Laboratory data

In the laboratory, Ru2TiSi (L2_1, Fm-3m, Z = 4, powder, XRD Rietveld refinement) shows a unit cell volume of 211.7 Å³.
According to lab measurements, TaSiAs (tetragonal, P4/nmm, Z = 2) has a unit cell volume of 96.19 Å³.
In the laboratory, BaFe2As2 (ThCr2Si2 type, I4/mmm, Z = 2, 298 K) shows a unit cell volume of 204.4 Å³.
According to lab measurements, FeSe2 (Pnnm, Z = 2, diffraction) has a unit cell volume of 99.64 Å³.
According to lab measurements, NiH14SO11 (P212121, Z = 4, 25 K, diffraction) has a unit cell volume of 945.2 Å³.
According to lab measurements, LiMn2O4 (Fd-3m, Z = 8, diffraction) has a unit cell volume of 560.5 Å³.
According to lab measurements, NpPd3 (Pm-3m, Z = 1) has a unit cell volume of 68.67 Å³.
In the laboratory, C24H20BCs (I-42m, Z = 2, 295 K, diffraction) shows a unit cell volume of 1073 Å³.
According to lab measurements, PuCo3 (PuNi3 type, R-3m, hexagonal axes, Z = 9) has a unit cell volume of 529.3 Å³.
According to lab measurements, Cd4BiB3O10 (Cm, 36 atoms per cell, 293 K, diffraction) has a unit cell volume of 439.7 Å³.
According to lab measurements, CuScO2 (delafossite, 2H, P63/mmc, 8 atoms per cell) has a unit cell volume of 102.7 Å³.
In the laboratory, Pr3Ag4Sn4 (Immm, Z = 2, powder diffraction) shows a unit cell volume of 528.5 Å³.
According to lab measurements, Mn3O4 (I41/amd, 28 atoms per cell, powder, 300 K, time-of-flight neutron diffraction) has a unit cell volume of 314 Å³.
In the laboratory, CsCl (B2 (CsCl type), Pm-3m, 2 atoms per cell) shows a unit cell volume of 69.53 Å³.
According to lab measurements, K (bcc, Im-3m, 2 atoms per cell) has a unit cell volume of 150.6 Å³.
According to lab measurements, AgI (F-43m, 8 atoms per cell, diffraction) has a unit cell volume of 274.5 Å³.